Calculated properties

Task: estimate the DFT-r2SCAN result for Sn2AgCa2 [C2/m].
Answer: ΔHf -0.63 eV atom⁻¹

Task: estimate the PET-OMat-S (machine-learned potential) result for NiCo3ScMg [R3m].
Answer: transverse sound velocity vt of the polycrystalline aggregate 3.055 km s⁻¹ and Debye temperature from elastic constants 427.3 K

Task: estimate the DFT-PBEsol result for RuIr2Ba [R3m] (using the BaIr2Ni cell parameters).
Answer: lowest optical phonon frequency at Γ (imaginary shown as negative) 53.18 cm^-1

Q: What does r2SCAN+rVV10 give for PrBr3 (praseodymium bromide) [P6_3/m] (calculated at 300 K)?
A: The phonon frequency below which 50% of the heat is carried is 45 cm^-1 and the phonon frequency below which 90% of the heat is carried is 122 cm^-1.

Task: estimate the GW (G₀W₀@r2SCAN) result for HgGa2S2Se2 [C2] (at 1 GPa).
Answer: calculated Eg^dir 2.427 eV

Q: What does DFT-r2SCAN give for the (010) face of AgMo6 [Fmmm] (11.0 Å thick film)?
A: The surface energy σ is 2.57 J/m².

Experimentally, unstrained VPO5 (Pnma) has a volume of 11.87 Å³/atom (diffraction).
Q: What does DFT-PBEsol give for δ-vanadyl phosphate (+2% [001] uniaxial strain)?
A: The average volume per atom is 13.1 Å³/atom.

Q: What does DFT-r2SCAN give for Zn4SSe2Te [I-42m]?
A: The hole effective mass (harmonic mean over directions) is 0.335 m_0.